Computed values

With r2SCAN+SOC, we obtain for Ni6Co5V (Immm, orthorhombic) a spin-only saturation magnetization μ₀M_s of 1.03 T.
With r2SCAN+SOC, we obtain for AlFeV6 (Pm-3, cubic) a spin-only saturation magnetization μ₀M_s of 0.07 T.
With r2SCAN+SOC, we obtain for Hf3Mn2Rh (P4/mmm) a spin-only saturation magnetization μ₀M_s of 0.08 T.
Calculations on Ni3Cu (Cmmm) with r2SCAN+SOC yield a spin-only saturation magnetization μ₀M_s of 0.53 T.
Calculations on YCoCuGe2 (I-4m2) with r2SCAN+SOC yield a spin-only saturation magnetization μ₀M_s of 0.22 T.
With r2SCAN+SOC, we obtain for Mn2FeRh3 (P4/mmm) a spin-only saturation magnetization μ₀M_s of 1.87 T.
With r2SCAN+SOC, we obtain for Pt2RhCo (Cmmm, orthorhombic) a spin-only saturation magnetization μ₀M_s of 0.68 T.
With r2SCAN+SOC, we obtain for Mn4V3Ta (Pmmm, orthorhombic) a spin-only saturation magnetization μ₀M_s of 0.17 T.
With r2SCAN+SOC, we obtain for Ti4MgTe8 (R-3m, rhombohedral) a spin-only saturation magnetization μ₀M_s of 0.07 T.
With r2SCAN+SOC, we obtain for Ni7Th2 (R-3m, rhombohedral) a spin-only saturation magnetization μ₀M_s of 0.07 T.
With r2SCAN+SOC, we obtain for CrMnTlCl6 (P312, trigonal) a spin-only saturation magnetization μ₀M_s of 0.38 T.
With r2SCAN+SOC, we obtain for Rh4Ni3 (Immm, orthorhombic) a spin-only saturation magnetization μ₀M_s of 0.80 T.
With r2SCAN+SOC, we obtain for CoFe6Mn (R-3m, rhombohedral) a spin-only saturation magnetization μ₀M_s of 2.60 T.
With r2SCAN+SOC, we obtain for ZnCu3Ni12 (P4/mmm, tetragonal) a spin-only saturation magnetization μ₀M_s of 0.44 T.
With r2SCAN+SOC, we obtain for Fe3Hf2Si4 (Cmce, orthorhombic) a spin-only saturation magnetization μ₀M_s of 0.39 T.
Calculations on Mn6NbTi5 (Immm, orthorhombic) with r2SCAN+SOC yield a spin-only saturation magnetization μ₀M_s of 0.29 T.
With r2SCAN+SOC, we obtain for PtCo4Ti (F-43m, cubic) a spin-only saturation magnetization μ₀M_s of 1.02 T.
Calculations on GaFe6B2 (Immm, orthorhombic) with r2SCAN+SOC yield a spin-only saturation magnetization μ₀M_s of 1.79 T.
Calculations on NiIr2Pd (R-3m) with r2SCAN+SOC yield a spin-only saturation magnetization μ₀M_s of 0.13 T.
Calculations on Ru3CoY2 (R-3m, rhombohedral) with r2SCAN+SOC yield a spin-only saturation magnetization μ₀M_s of 0.11 T.
With r2SCAN+SOC, we obtain for Co3TaTi2 (Imma, orthorhombic) a spin-only saturation magnetization μ₀M_s of 0.52 T.
With r2SCAN+SOC, we obtain for IrNi6Fe2 (C2/m, monoclinic) a spin-only saturation magnetization μ₀M_s of 1.26 T.
With r2SCAN+SOC, we obtain for GaIrCoY2 (Imm2, orthorhombic) a spin-only saturation magnetization μ₀M_s of 0.12 T.
With r2SCAN+SOC, we obtain for Co3Ge (P63/mmc, hexagonal) a spin-only saturation magnetization μ₀M_s of 1.13 T.
Calculations on VGaF4 (C2/c, monoclinic) with r2SCAN+SOC yield a spin-only saturation magnetization μ₀M_s of 0.28 T.
With r2SCAN+SOC, we obtain for PdRhNiV (I-4m2, tetragonal) a spin-only saturation magnetization μ₀M_s of 0.05 T.
With r2SCAN+SOC, we obtain for Ni5FeTi6 (P2/m, monoclinic) a spin-only saturation magnetization μ₀M_s of 0.12 T.
With r2SCAN+SOC, we obtain for Co2Pt3Zn (P4/mmm) a spin-only saturation magnetization μ₀M_s of 0.70 T.
Calculations on Rb3CuF5 (P4/mbm) with r2SCAN+SOC yield a spin-only saturation magnetization μ₀M_s of 0.07 T.
With r2SCAN+SOC, we obtain for MnNi5As (P4/mmm) a spin-only saturation magnetization μ₀M_s of 0.69 T.
Calculations on Ni10ScY (Pmmm, orthorhombic) with r2SCAN+SOC yield a spin-only saturation magnetization μ₀M_s of 0.27 T.
Calculations on Co3Mn (P4/mmm, tetragonal) with r2SCAN+SOC yield a spin-only saturation magnetization μ₀M_s of 2.28 T. Experimentally, Co0.75Mn0.25 (alloy, Fm-3m) has a saturation moment per atom of 0.5 μB (magnetisation).